First-principles data

* silver bismuth telluride (P2₁2₁2₁, #19): r²SCAN+rVV10 E_form -0.15 eV atom⁻¹
* RbThAu₄ (P6/mmm, #191): r2SCAN meta-GGA E_form -0.56 eV atom⁻¹
* LaSbTe (P4/nmm): r2SCAN meta-GGA E_form -1.48 eV atom⁻¹
* LiBaAs (P6₃/mmc, #194): DFT (PBEsol) E_form -1.00 eV atom⁻¹
* Ti₃AuN (Pm3̄m, #221): r2SCAN meta-GGA E_form -1.14 eV atom⁻¹
* CsNi₃In₅ (P6/mmm, #191): r2SCAN meta-GGA E_form -0.21 eV atom⁻¹
* RhCu (P3m1, #156): DFT-LDA E_form 0.07 eV atom⁻¹
* NaCuMnS₂ (P2₁/m, #11): r2SCAN meta-GGA E_form -0.95 eV atom⁻¹
* δ-titanium hydride: rSCAN (remark: doubtful: it includes the strain energy of another functional's geometry) E_form -0.57 eV atom⁻¹; vs measured: formation enthalpy = -144.4 kJ/mol, or -0.4987 eV/atom (powder, experimental value quoted from a compilation)
* L10 AuCu (P4/mmm, #123): DFT (PBEsol) E_form -0.06 eV atom⁻¹; vs measured: formation enthalpy = -18 kJ/mol (at 320 K, by liquid tin solution calorimetry)
* Sr₅Cu₂F₁₂ (I4/mmm, #139): r²SCAN+rVV10 E_form -3.63 eV atom⁻¹
* TiRhZn₂ (Fm3̄m, #225): r2SCAN meta-GGA E_form -0.43 eV atom⁻¹
* Y₂HfWO₈ (I4̄, #82): r2SCAN meta-GGA E_form -3.40 eV atom⁻¹
* Zr2HS3Cl3 (Cm): r2SCAN meta-GGA E_form -1.61 eV atom⁻¹
* Pa₂Pt₂Sn (Cmmm, #65): r2SCAN meta-GGA E_form -0.91 eV atom⁻¹
* orthorhombic BiSbSe3 (Pnma): r²SCAN+rVV10 E_form -0.36 eV atom⁻¹